According to r2SCAN, harmonic, at constant volume, Sc3BN (space group P3m1) has a lattice specific heat at 298 K in the harmonic approximation (r2SCAN) of 102.0 J/(mol K).
According to a learned potential, harmonic, on a structure that the potential relaxed and DFT didn't, KNO5Pd (space group P3, no. 143) has a S_vib (298 K, MLIP) of 165.6 J/(mol K).
According to PBEsol, chalcopyrite Ga0.5Al0.5As has a lowest ω_opt(Γ) (< 0 if imaginary) of 80.81 cm⁻¹, an average linear CTE at 300 K of 4.521 ppm/°C, a mode-averaged Grüneisen parameter at T = 300 K of 0.582, a Cp at 300 K of 45.44 J/(mol K) and an entropy (298.15 K) of 61.20 J/(mol K).
At the PBEsol level, Nb4FeRu3Sb4 (space group P-43m) shows an average linear CTE at 300 K of 6.054 ppm/°C, a mode-averaged Grüneisen parameter at T = 300 K of 1.626, a Cp at 300 K of 280.6 J/(mol K) and an entropy (298.15 K) of 357.5 J/(mol K).
According to a learned potential, harmonic, at constant volume, on a structure that the potential relaxed and DFT didn't, AsRbSr (space group F-43m, no. 216) (element: Sr) has a harmonic heat capacity at 298 K by a learned potential of 73.2 J/(mol K).
At the PBEsol, harmonic, at constant volume level, NbSnTa (space group I4mm, no. 107) shows a constant-volume heat capacity at 298 K (PBEsol, harmonic approximation) of 71.4 J/(mol K).
According to PBEsol, rock salt strontium oxide (SrO) has an average linear CTE at 300 K of 12.82 ppm/°C, a mode-averaged Grüneisen parameter at T = 300 K of 1.642, a Cp at 300 K of 45.74 J/(mol K) and an entropy (298.15 K) of 54.66 J/(mol K). When SrO (Fm-3m) is measured, the linear thermal expansion coefficient is 13.5 10⁻⁶/K (cubic, 293 to 923 K), the Grüneisen parameter is 1.74, the heat capacity is 45 J/(mol K) (298.15 K, evaluated compilation) and the standard entropy is 54.4 J/(mol K) (298.15 K, evaluated compilation).
At the r2SCAN, harmonic level, Cs2NpO5Rb (space group P4/mmm, no. 123) shows a r2SCAN first phonon gap ω_top/ω_bottom (no gap = 1) of 1.04, an E_ZPE (r2SCAN) of 41.9 meV per atom, a r2SCAN vibrational entropy at 298 K of 308.7 J/(mol K) and a lattice specific heat at 298 K in the harmonic approximation (r2SCAN) of 195.3 J/(mol K).
According to PBE, bcc chromium (Cr) has an average linear CTE at 300 K of 6.754 ppm/°C, a mode-averaged Grüneisen parameter at T = 300 K of 1.619, a Cp at 300 K of 22.76 J/(mol K) and an entropy (298.15 K) of 22.82 J/(mol K). In the lab, it shows a linear thermal expansion coefficient of 6.2 10⁻⁶/K (273 to 373 K), a Grüneisen parameter of 1.5 (bcc), a heat capacity of 23.4 J/(mol K) (298.15 K, evaluated compilation) and a standard entropy of 24 J/(mol K) (298 K).
According to a learned potential, harmonic, on a structure that the potential relaxed and DFT didn't, CuSTl (space group P4/nmm, no. 129) (element: Cu) has an upper-to-lower edge frequency ratio of the lowest phonon band gap (machine-learning potential, 1 if no gap) of 1.2, a MLIP zero-point energy E_ZPE of 21.5 meV per atom, a S_vib (298 K, MLIP) of 138.9 J/(mol K), a Cu phonon band center (MLIP) of 95 cm⁻¹ and an rms displacement of Cu along one axis at 298 K from a machine-learned potential of 0.158 Å. When CuSTl (P4/nmm) is measured, the standard entropy is 132.4 J/(mol K) (298 K, EMF of cells with a Cu+ solid electrolyte).
According to r2SCAN, harmonic, Cu4Te4Ti (space group P-43m, no. 215) has a r2SCAN first phonon gap ω_top/ω_bottom (no gap = 1) of 1.16, an E_ZPE (r2SCAN) of 25.4 meV per atom and a r2SCAN vibrational entropy at 298 K of 352.8 J/(mol K).
At the PBEsol level, Sc3PbC (space group Pm-3m) shows a lowest ω_opt(Γ) (< 0 if imaginary) of 126.3 cm⁻¹, an average linear CTE at 300 K of 8.640 ppm/°C, a mode-averaged Grüneisen parameter at T = 300 K of 1.365, a Cp at 300 K of 111.35 J/(mol K) and an entropy (298.15 K) of 137.35 J/(mol K).